Simulation summary

According to PBEsol, ZrIr3 (Pm-3m) (on the lattice of TiIr3) has a compression modulus of 427 GPa.
At the PBEsol level, ZnSiN2 (R3m) (-1.5% biaxial strain in the (0001) plane) shows a shear sound speed (polycrystalline) of 4.388 km/s and an elastic-constant Debye temperature TD of 672.6 K.
According to PBEsol, ordered Na0.5Li2.5Sb (P3m1, #156) has an average electron effective mass of 0.31 mₑ.
According to r2SCAN+rVV10, Rh2CuSb (I4/mmm) has an E_form of -0.33 eV/atom.
According to r2SCAN+rVV10, RbK2PtGe4 (Pmmn, #59) has a computed bandgap energy of 0.00 eV.
According to PBEsol, Mg3N (P6322) has an electronic density of states near the Fermi level (within about 0.2 eV) of 0.414 states/eV per atom.
According to PBEsol, Na2AgAuS2 (C2/c, #15) has a mass per unit volume of 5.11 g/cm^3.
At the HSE06 level, RbMgBO3 (P213, #198) shows a computed Eg (direct) of 6.29 eV, a mass per unit volume of 3.33 g/cm^3 and an energy above the lowest-energy combination of other phases of 0 meV/atom.
According to r2SCAN, 3R-CaSi2 has an electronic density of states near the Fermi level (within about 0.2 eV) of 0.189 states/eV per atom, an average Fermi velocity of 4.024 10⁵ m/s, a direction-averaged ωp of 2.077 eV, an unscreened plasma energy in the basal plane of 1.809 eV, a Drude plasma energy ħω_p along the c axis of 2.529 eV and a direction-averaged resistivity scaling figure of merit (ρ0λ) of 49.76 10⁻¹⁶ Ω m².
According to derived from HSE06 and from r2SCAN's bands with HSE06's correction to the gap (with spin-orbit coupling), AuCl (I41/amd, #141) has a computed band gap including spin-orbit coupling of 1.97 eV.
At the PBE+D3(BJ) level, ordered GaSe0.5S0.5 (R3m, #160) (+3.38% shear strain between [1-100] and [0001]) (remark: doubtful) shows a relative permittivity εr (electronic contribution, averaged over directions) of 7.268 and a zero-frequency electronic refractive index (directional average) of 2.696. Measurements on unstrained GaSe0.5S0.5 (alloy, P63/mmc) find an electronic permittivity of 6.21 (single-oscillator fit of optical refractive index).
According to optB88-vdW, ScAuGe (F-43m, #216) (remark: doubtful: it includes the strain energy of another functional's geometry) has an E_form of -0.69 eV/atom.
According to LDA, Ti3NbH8 (Pm-3m, #221) (remark: doubtful: it includes the strain energy of another functional's geometry) has an E_mix (ref. TiH2 and NbH2, both Fm-3m) of 0.913 meV/atom.
At the PBE level, Re3Os (Pm-3m, #221) shows an E_form of 0.04 eV/atom.
According to PBE, Li (Fm-3m) has a Γ-point frequency of the computational cell's topmost phonon branch of 344.4 1/cm and a Poisson's ratio νH in the Hill approximation of 0.319. Experiment gives Li (bcc, Im-3m) a Poisson's ratio of 0.36 (298 K).
At the r2SCAN level, MoWC (Pmn21) shows a frequency of the lowest Γ-point optical mode (negative values denote imaginary frequencies) of 119.2 1/cm.